How well do first-principles methods describe Sr (Fm-3m)?

Heat capacity at 300 K: calculated: r²SCAN 25.17 J/(K mol Sr); LDA 25.08 J/(K mol Sr); PET-OMAD-S (machine-learned potential) 25.24 J/(K mol Sr); GGA-PBEsol 25.22 J/(K mol Sr) | measured: 26.8 J/(mol K) (heat capacity, fcc, 293 K); 25.1 J/(mol K) (heat capacity, fcc); 26.3 J/(mol K) (heat capacity, 298 K); 26.4 J/(mol K) (heat capacity, 298 K)
C11: calculated: r2SCAN+D3(BJ) 15.39 GPa; vdW-DF3-opt2 15.7 GPa; LDA 17.31 GPa; HSE06 14.5 GPa; B3LYP 12.9 GPa; rVV10 15.9 GPa; BLYP 13.6 GPa; PET-OMat-S (machine-learned potential) 14.27 GPa; optB88-vdW 15.8 GPa; r²SCAN 15.12 GPa; GGA-PBE 15.26 GPa; BEEF-vdW 12.9 GPa; GGA-PBEsol 15.79 GPa; vdW-DF2 15.3 GPa | measured: 14.7 GPa (single crystal, 298 K)
Volume: calculated: HSE06 57.09 Å³/atom; PBE+D3 52.11 Å³/atom; r2SCAN+D3 55.97 Å³/atom; revPBE 57.49 Å³/atom; rVV10 52.48 Å³/atom; the RPA on the volume (on r2SCAN's orbitals) 54.48 Å³/atom; GGA-PBE 54.74 Å³/atom; BEEF-vdW 55.62 Å³/atom; GGA-PBEsol 51.84 Å³/atom; LDA 48.56 Å³/atom; SevenNet-0 (machine-learned potential) 54.88 Å³/atom; PBE0 55.71 Å³/atom; RPBE 58.33 Å³/atom; r²SCAN 56.75 Å³/atom | measured: 56.32 Å³/atom (diffraction)